At the HSE level, a vacant aluminum site in AlO glass (atomic ratio Al:O = 40:60) (remark: this method missed its lab check; a learned potential made the glass) shows a standard deviation of the vertical -2 → -3 trap level above the valence band edge, taken over sites of 0.54 eV and a standard deviation of the vertical -3 → -2 trap level above the valence band edge, taken over sites of 0.34 eV.
At the PBEsol+DMFT at 600 K with a fixed double counting and no 4f levels on trivalent Ce level, Ce2MnN3 (Immm) (double counting: fixed, bands: pbesol, kelvin: 600) shows a percentage of magnetic-ion-derived states at the poorer edge of the DMFT gap E_g, reported as 0 if E_g is zero or set by a wide band of 0.00 %.
At the HSE level, ScVNi2Sn2 (Pmn2_1) shows a calculated smallest direct gap of 0.70 eV, a calculated band gap with SOC of 0.55 eV and a calculated SOC-corrected minimum direct gap of 0.70 eV.
According to r²SCAN, NaHoS2 (R-3m) has an electronic contribution to the dielectric constant of 4.78, an ε_ionic of 7.73, a refractive index n of 2.19, a refractive index anisotropy (Δn) of 0.267, a R (below E_g) of 0.139 and an electronic part of the polarisability (α_el) of 11.9 Å³ per formula unit.
According to r2SCAN+rVV10, monoclinic TaSb2(001) on hexagonal ZnO(11-20) has a shortest interatomic distance across the interface of 1.98 Å and an interfacial dipole shift of -0.85 eV.
At the r²SCAN level, La2Zn4Ga3Si (P-4m2) shows a cell volume per atom of 19.3 A^3/atom.
At the r²SCAN level, PdGe (palladium monogermanide) (P2_13) (P = 10 GPa) shows a wavenumber of the lowest-lying optical phonon at the Brillouin zone centre (negative if imaginary) of 67.26 1/cm.
According to r²SCAN, Sr2AuIn (Amm2) has a density of 6.178 g/cc, a mean nearest-neighbor separation of 3.124 Å, a cell length a of 4.880 Å, a unit-cell edge length b of 4.500 Å, a c-axis lattice parameter of 11.92 Å and an In-site bond length averaged over the 2 nearest neighbours of 2.894 Å.
According to r²SCAN, HfAgIn (Cmcm) has an electric field gradient (EFG) V_zz at indium nuclei of 13.0 ×10²¹ V/m², an electric field gradient asymmetry η at the indium nucleus of 0.71, a modulus of the indium nuclear quadrupole coupling e²Qq/h of 243 MHz and a highest-frequency In NQR line of 38.8 MHz.
According to r²SCAN, Sn3Ge2 (I-4) has a cell volume per atom of 30.0 A^3/atom.
At the MS0 level, VS (vanadium monosulfide) (Pnma) shows a cell volume per atom of 13.6 A^3/atom. Experimentally, VS (Pnma) has a volume of 14.11 Å³/atom (diffraction).
At the r2SCAN+U level, K2AgUCl8 (P2/m) shows a shortest Ag–Cl bond length of 2.36 Å, a shortest U–Cl bond length of 2.53 Å and a shortest K–Cl bond length of 3.01 Å.
At the r²SCAN level, Ba7In3N2 (Cmmm) shows a partial DOS of Ba 5d states at E_F per eV and Ba atom of 0.29, a partial DOS of In 5s states at E_F per eV and In atom of 0.016, a partial DOS of In 5p states at E_F per eV and In atom of 0.79 and a partial DOS of N 2p states at E_F per eV and N atom of 0.071.
At the GGA-PBEsol level, the (010) facet of imiterite (Ag2HgS2) (film 7.9 angstroms in thickness) shows a surface electron affinity of 4.69 eV.
At the r2SCAN+rVV10 shifted to the HSE06 gap level, In2Se5 (I4/m) shows an ordinary index n_o at 589 nm (E ⊥ c) of 4.29 and a c-axis refractive index at 589 nm of 3.08.
According to r2SCAN+rVV10, the interface between Co(0001) and Sr-terminated SrHfO3(010) has a film–substrate separation of 2.49 Å.
At the r²SCAN level, Ag12GaAl6 (R-3) shows a bare Drude plasma energy of 5.89 eV, a lowest unscreened intraband plasma energy over electric-field directions of 5.61 eV, a lowest plasmon energy of 9.48 eV, a plasmonic FOM (−Re ε/Im ε) at 633 nm of 0.99, a solar absorptance at zero transmittance of 23 % and a visible transmittance T_vis at a film thickness of 10 nm of 24 %.
At the r2SCAN+rVV10 level, C44H28 (P-1) shows a cell volume per atom of 9.4 A^3/atom. Measurements on it find a volume of 9.68 Å³/atom (293 K, diffraction).
According to r²SCAN, Ag2Pt2O7 (Fd-3m) has a site-resolved magnetic moment (Pt) of 0.14 μ_B.
At the PET-OMat-S (machine-learned potential) level, Ga3PAsSb (Imm2) shows a formation enthalpy of -0.25 eV per atom.
According to r2SCAN+rVV10, the (31-42) facet of Ho7PtI12 (R-3) (Ho termination above Ho5PtI12, from the bulk band edges) (remark: 4f levels left out) has a surface ionization potential of 3.40 eV.
According to r²SCAN, Pt2TiSn (Cmcm) has a mean atoms-in-molecules (AIM) basin volume for Pt of 21.3 Å^3, a mean atoms-in-molecules (AIM) basin volume for Ti of 9.4 Å^3 and a mean atoms-in-molecules (AIM) basin volume for Sn of 18.0 Å^3.
According to GGA-PBEsol, Nb2FeMn (Fm-3m) has a cell volume per atom of 13.9 A^3/atom.
At the vdW-DF-cx level, CrTaN2 (Cm) shows a density of states within about 0.4 eV of the Fermi energy of 0.286 states/eV per atom and a largest local magnetic moment (spin contribution) of 2.156 μ_B.